Laboratory data

Experiments find that Cs3Cr2Cl9 (P63/mmc, Z = 2, diffraction) has a unit cell volume of 807.9 Å³.

Experiments find that Fe23Lu6 (cubic, Fm-3m, Z = 4) has a unit cell volume of 1734 Å³.